K2Zr(BO3)2 (R-3m), Zr on K's site | r2SCAN with HSE06 band edges | zero phonon line (electron capture at charge +3): 2.74 eV | relaxation energy (electron capture at charge +3): 0.92 eV | mean phonon energy (electron capture at charge +3): 79 meV | emission peak if radiative (electron capture at charge +3): 1.82 eV | emission width at 300 K (electron capture at charge +3): 0.66 eV
trigonal WMo$_{3}$Se$_{4}$Te$_{4}$ (P3m1, #156) | SevenNet-l3i5+D3(BJ) (machine-learned potential) | lowest optical phonon at the zone centre (negative if imaginary): 10.38 cm⁻¹
Y3CoBi (P21/m) | r2SCAN+rVV10 | elastic constant (C44): 36.7 GPa | elastic constant (C55): 28.4 GPa | elastic constant (C66): 44.2 GPa | elastic constant (C15): -6.8 GPa | elastic constant (C25): 4.9 GPa | elastic constant (C35): -6.9 GPa
Mg3MoN3 (Cmcm), (001) surface, ending in Mg3MoN3 over Mg3MoN3 | DFT (r2SCAN) | surface energy: 1.02 J/m2
triclinic RbMnRu$_{2}$O$_{8}$ (P-1, #2) | DFT (r2SCAN) | net moment: 0.00 μB/atom
wurtzite ZnO, O vacancy complexed with a Sn substitutional on Zn | hybrid DFT (HSE06) (remark: Sn_Zn–v_O(+4) may not be converged; shallow levels aren't counted) | highest stable charge: 4 e
trigonal NaCu$_{2}$LaAs$_{2}$ (P-3m1, #164) | hybrid DFT (HSE06) | density of states within about 0.2 eV of the Fermi level: 0.045 states/eV per atom
tetragonal MnFe$_{2}$Ni (I4/mmm, #139), +2% equibiaxial strain in (001), other strain components zero | DFT (r2SCAN) (remark: doubtful: it relaxed to a cell whose proportions differ from the given one's by over 8%) | lowest optical phonon at the zone centre (negative if imaginary): 164.8 cm⁻¹
tetragonal Ca$_{2}$Cu$_{3}$Ga$_{4}$Al (P-4m2, #115) | DFT (r2SCAN) | resistivity times mean free path along worst axis: 17.9 ×10⁻¹⁶ Ω m²
rhombohedral PbZr$_{4}$S$_{7}$ (R-3m, #166) | r2SCAN+rVV10 | volume: 22.7 Å³/atom
P6$_{3}$/mmc Ti(0001) covered by R-3m Ti$_{5}$Al$_{2}$C$_{3}$(0001) | r2SCAN+rVV10 | work of separation: 4.73 J/m² | shortest distance across: 2.98 Å | contact potential: 0.163 eV
orthorhombic Sr$_{2}$ZnP$_{2}$ (Cmc2$_{1}$, #36) | r2SCAN + SOC | undoped conductivity over relaxation time (a, 600 K): 0.00011 ×10¹⁸ per Ω m s | undoped conductivity over relaxation time (a, 900 K): 0.0093 ×10¹⁸ per Ω m s | undoped conductivity over relaxation time (b, 600 K): 1.8e-05 ×10¹⁸ per Ω m s | undoped conductivity over relaxation time (b, 900 K): 0.0014 ×10¹⁸ per Ω m s | undoped conductivity over relaxation time (c, 600 K): 3e-05 ×10¹⁸ per Ω m s | undoped conductivity over relaxation time (c, 900 K): 0.0028 ×10¹⁸ per Ω m s
trigonal In$_{6}$AsP$_{5}$ (P3m1, #156), H in an interstitial position | r2SCAN+rVV10, against HSE06's band edges | defect's donor level, below the conduction-band bottom: 0.21 eV | defect's acceptor level, above the valence-band top: 0.95 eV | defect's deepest level, from the nearer band edge: 0.21 eV | formation energy of interstitial H⁺ at the valence-band top: 1.12 eV
cubic Bi$_{3}$Ru$_{3}$O$_{11}$ (Pn-3, #201) | hybrid DFT (HSE06) | sizes of the largest moments within atomic spheres (Ru): 1.30 μB | sizes of the largest moments within atomic spheres (O): 0.12 μB
monoclinic Al$_{2}$VCl$_{8}$ (C2/c, #15), T = 300 K | r2SCAN+U+rVV10 | lattice thermal conductivity: 0.83 W/(m K) | isotopically pure lattice thermal conductivity: 0.84 W/(m K) | lattice thermal conductivity in 100 nm grains: 0.73 W/(m K) | lattice thermal diffusivity: 0.56 mm²/s | isochoric heat capacity: 1.47 MJ/(m³ K) | heat capacity weighted anharmonic linewidth percent of frequency: 2.8
tetragonal Cr$_{2}$NiCu (P4/mmm, #123) | DFT-LDA | net moment: 0.00 μB/atom
rhombohedral BaPtF (R-3m, #166), negative charge carriers (e⁻) | HSE06 + SOC | highest power factor over relaxation time (with a coefficient of at least 100 microvolt per K, 600 K): 7.0 ×10¹⁰ W/(m K² s) | highest power factor over relaxation time (with a coefficient of at least 100 microvolt per K, 900 K): 17 ×10¹⁰ W/(m K² s)
LaVN3 (P1) | DFT (r2SCAN) | elastic constant (C44): 41.6 GPa | elastic constant (C55): 48.6 GPa | elastic constant (C66): 64.9 GPa | elastic constant (C14): -1.2 GPa | elastic constant (C15): 10.1 GPa | elastic constant (C16): 5.0 GPa
orthorhombic SrHfO$_{3}$ (Cmcm, #63) | DFT (PBEsol) | calculated smallest direct gap: 3.983 eV; vs observed: SrHfO3 (Pnma): band gap = 6.1 eV (film, spectroscopic ellipsometry)
monoclinic Ge$_{3}$O$_{5}$ (P2$_{1}$/c, #14) | DFT (r2SCAN) | density: 5.84 g/cm³ | energy above competing phases: 61 meV/atom | cohesive energy: 4.87 eV/atom | states at Fermi level: 0.03 per eV per atom
La2ZrFe9 (R-3m) | DFT (r2SCAN) | elastic constant (C11): 157 GPa | elastic constant (C12): 80.4 GPa | elastic constant (C13): 75.3 GPa | elastic constant (C33): 167 GPa | elastic constant (C44): 37.9 GPa | elastic constant (C14): 4.4 GPa
orthorhombic Nb$_{3}$Mn (Cmmm, #65) | DFT (r2SCAN) | volume: 16.2 Å³/atom
tetragonal Ti$_{2}$Mo$_{2}$Ru (I4/mmm, #139) | DFT (r2SCAN) (remark: metallic, and in good metals electrons carry most of the heat) | electronic thermal conductivity by Wiedemann Franz at 300 K: 100 W/(m K) | bulk over shear modulus: 1.99 | longitudinal sound speed: 6.51 km/s | transverse sound speed: 3.57 km/s | mean sound speed: 3.98 km/s | Debye temperature: 478 K | minimum lattice thermal conductivity: 1.2 W/(m K)
trigonal CsRbHfF$_{6}$ (P-31c, #163) | DFT (r2SCAN) | quadrupole coupling size (Rb): 13.7 MHz | highest NQR line (Rb): 6.83 MHz | field gradient Vzz (Hf): 7.27 ×10²¹ V/m² | field gradient's asymmetry (Hf): 0.00 | quadrupole coupling size (Hf): 593 MHz | highest NQR line (Hf): 127 MHz
orthorhombic DyPdSn (Pnma, #62) | DFT (r2SCAN) | states at the Fermi level: 0.43 per eV per atom
Mg2TiZn6 (P6/mmm) | DFT-LDA | density of states within about 0.2 eV of the Fermi level: 0.496 states/eV per atom
Na2Y2PaS6 (C2/m) | hybrid DFT (HSE06) | calculated least direct gap: 1.87 eV
orthorhombic Ba$_{5}$PdAu$_{2}$N (Cmc2$_{1}$, #36) | DFT (r2SCAN) | states at the Fermi level per eV per atom of its element (Ba 5d): 0.64 | states at the Fermi level per eV per atom of its element (Pd 4d): 0.059 | states at the Fermi level per eV per atom of its element (Au 5d): 0.026 | states at the Fermi level per eV per atom of its element (N 2p): 0.16
tetragonal Y$_{2}$TiPt$_{3}$Si$_{4}$ (P-4m2, #115) | DFT (r2SCAN) | elastic constant (C11): 222 GPa | elastic constant (C12): 102 GPa | elastic constant (C13): 127 GPa | elastic constant (C33): 231 GPa | elastic constant (C44): 65.0 GPa | elastic constant (C66): 53.6 GPa
monoclinic La$_{4}$Sb$_{3}$N$_{2}$ (C2/m, #12) | r2SCAN+rVV10 | nearest neighbours (La–N): 2.14 Å | nearest neighbours (Sb–Sb): 2.78 Å | nearest neighbours (La–Sb): 3.17 Å
MnPd6Cu (P4/mmm) | DFT (r2SCAN) (remark: metallic, and in good metals electrons carry most of the heat) | bulk over shear modulus: 3.21 | longitudinal sound speed: 4.70 km/s | transverse sound speed: 2.21 km/s | mean sound speed: 2.48 km/s | Debye temperature: 303 K | minimum lattice thermal conductivity: 0.85 W/(m K)
P-4m2 AlInAs$_{2}$(112) [zincblende (110)] covered by Ia-3d Y$_{3}$Al$_{5}$O$_{12}$(110) | r2SCAN+rVV10 | shortest distance across: 1.77 Å